- YbHg2 (P6/mmm): r²SCAN Allen-Dynes logarithmic average frequency ω_ln calculated with the r2SCAN functional 5.5 meV, r2SCAN product λ⟨ω²⟩ of EPC constant and mean square phonon frequency 14 meV²
- Pd₃AgZn₁₂ (P4/mmm): r²SCAN Im ε_inter at ħω = 3 eV 8.4, Im ε_inter at ħω = 5 eV 5.9
- Zn₅S₄Te (R3m): vdW-DF2 formation enthalpy -0.83 eV per atom
- zinc tellurite (P2₁/c): r²SCAN O 2p PDOS per atom integrated over occupied states 5.1, centroid of the occupied O 2p PDOS (E_VBM = 0) -2.99 eV
- Ni₅IrGa₆ (C2/m): r²SCAN DOS at E_F 0.49 per eV per atom
- RhPdSi₂ (Pmc2₁): r²SCAN ω_p 3.93 eV, Fermi-surface rms average of v_F 5.83 ×10⁵ m/s, ρ_0 × λ 19.8 ×10⁻¹⁶ Ω m², ω_p,min 2.58 eV, maximum plasma frequency 4.86 eV, product of bulk resistivity and mean free path (ρ_0λ) along the optimal axis 15.1 ×10⁻¹⁶ Ω m²
- LiCeCu2P2 (P-3m1): r²SCAN EFG tensor eigenvalue V_zz for Li 0.02 ×10²¹ V/m², EFG tensor eigenvalue V_zz for Cu 3.10 ×10²¹ V/m², Cu-site field-gradient asymmetry parameter 0.00, Cu quadrupolar coupling magnitude 16.5 MHz, Cu NQR frequency ν_NQR (highest line) 8.26 MHz, EFG tensor eigenvalue V_zz for P 0.19 ×10²¹ V/m²
- Li₂SnS₃ (Cc): HSE06 calculated E_gap 2.94 eV; vs expt.: Li2SnS3 (C2/c): band gap 2.38 eV